Simulation summary

formula  symmetry  case  theory  remark  result  lab value
AgZnPS4  Pna2_1  Ag_Zn  r2SCAN with HSE06 band edges  further charges may be stable  number of unpaired electrons (q = +1) 0.00; number of unpaired electrons (q = 0) 1; number of unpaired electrons (q = -1) 0.00; number of unpaired electrons (q = -3) 0.00  -
MgTiO3(10-14) (R-3) with a PtAl(100) (P2_13) overlayer  -  -  r2SCAN+rVV10  this method failed a lab check: work of separation  work of separation (WoS) 1.02 J m-2  -
AgCuZnSnTe4  I-4  N on Te's site  r2SCAN+rVV10 with HSE06 band edges  -  charge-state transition level (-1/0) referenced to the VBM 0.06 eV; charge-state transition level (-1/0) under the CBM 0.38 eV  -
HfTaNb14  Cmmm  -  DFT (r2SCAN)  -  ħω_p (intraband, unscreened) 6.59 eV; minimum principal-axis bare plasma energy ħω_p,min 5.86 eV; lowest-energy plasmon 10.82 eV; localised surface plasmon Q factor (−ε1/ε2) for 633 nm light 0.29; fraction of incident sunlight absorbed by an opaque specimen 30 %; daylight transmission at 10 nm thickness 26 %  -
Ag4SnBi  F-43m  Va_Ag^0, supercell size: 24 atoms  DFT (PBEsol)  -  average DOS within approximately ±0.4 eV of the Fermi level 0.347 states/eV per atom  -
KNb5O13  Pbcm  -  DFT (r2SCAN)  -  volume 13.6 Å^3/atom  volume = 13.42 Å³/atom (150 K, diffraction)
V7Si  I4/mmm  -  DFT (r2SCAN)  -  volume 13.2 Å^3/atom  -
BaMg3Cu  Pm-3m  -  DFT (r2SCAN)  -  ε2^inter(3 eV) 10; ε2^inter(5 eV) 2.6  -
cubic trihafnium tetranitride  -  -  r2SCAN0  -  bulk modulus 228 GPa  bulk modulus = 227 GPa (cubic (c-Hf3N4))
Ag2Ti4O9  C2/m  Ti_i, in equilibrium with the competing phases the host would decompose into  r2SCAN with HSE06 band edges  further charges may be stable  ΔEf(q = +1) with the Fermi energy at the VBM 4.81 eV  -
LaMg4Rh2  P4_2/mnm  -  DFT (r2SCAN)  -  formation energy from the elements -0.45 eV atom⁻¹  -
Nb2Pt9Cu  P4/mmm  -  DFT (r2SCAN)  -  volume-specific absorption cross-section σ_abs/V of a small sphere in H₂O (400–700 nm) 7.9 μm²/μm³; volume-specific absorption cross-section σ_abs/V of a small sphere in H₂O (700–1350 nm) 2.5 μm²/μm³  -
monoclinic dysprosium orthoniobate  -  -  DFT (r2SCAN)  -  vibrational free energy at 50 K 67 meV atom⁻¹; vibrational free energy at 100 K 66 meV atom⁻¹; vibrational free energy at 200 K 57 meV atom⁻¹; vibrational free energy at 298 K 40 meV atom⁻¹; vibrational free energy at 600 K -47 meV atom⁻¹; vibrational free energy at 1000 K -218 meV atom⁻¹  -
Cd3Se2S  Cc  (010) surface plane, outermost layer Cd2SeS, subsurface Cd2Se2, from the bulk band edges  r2SCAN+rVV10  -  surface electron affinity 4.89 eV  -
Y3MnGaS7  P6_3  (10-10) surface plane, outermost layer half a layer of Mn, subsurface S  DFT (r2SCAN)  -  sphere-integrated magnetic moment of the topmost manganese atoms 3.94 μB  -
BaLaMgRuO6  I-4  -  r2SCAN + spin-orbit coupling  -  magnetocrystalline anisotropy K 0.11 MJ/m³; magneto-crystalline anisotropy energy E_MCA 0.083 meV per magnetic atom  -